Computed values

r2SCAN meta-GGA run on lithium nickel oxide (LiNiO2) (C2/m) finished: calculated band gap Eg = 0.60 eV [lab value: LiNiO2 (R-3m): band gap 0.4 eV (powder)]
r2SCAN meta-GGA run on rubidium bromide (RbBr5) (P4/nbm) finished: ΔEf = -0.69 eV/atom